Simulation summary

| formula | symmetry | system | experiment | method | result |
|---|---|---|---|---|---|
| Sn3ZnO4 | Pmm2 | biaxially strained by -0.75% in the (001) plane | - | PBE+D3(BJ) | ε(0) 16.2 |
| KHClF | Ima2 | - | - | DFT (r2SCAN) | V/N 19.4 Å^3/atom |
| MgBeSe2 | P3m1 | - | - | DFT-PBEsol | elastic Debye temperature θD 300.1 K |
| alpha-Ti | P63/mmc | -2.4% biaxial strain in the (0001) plane, other dimensions held | unstrained Ti (P63/mmc): resistivity 45.35 μΩ cm (single crystal, in the basal plane, 273 K); unstrained Ti (hcp, P63/mmc): electron–phonon coupling constant 0.38; unstrained Ti (hexagonal, P63/mmc): resistivity 48 μΩ cm (single crystal, along c, 298 K) | DFT (r2SCAN) | wavenumber of the lowest-lying optical phonon at the Brillouin zone centre (negative if imaginary) 140.9 1/cm; phonon-limited basal-plane resistivity at 300 K 42.10 μΩ cm; c-axis electron-phonon resistivity at 300 K 38.28 μΩ cm; electron-phonon coupling constant λ 0.507; mean free path of electrons at 300 K 3.271 nm |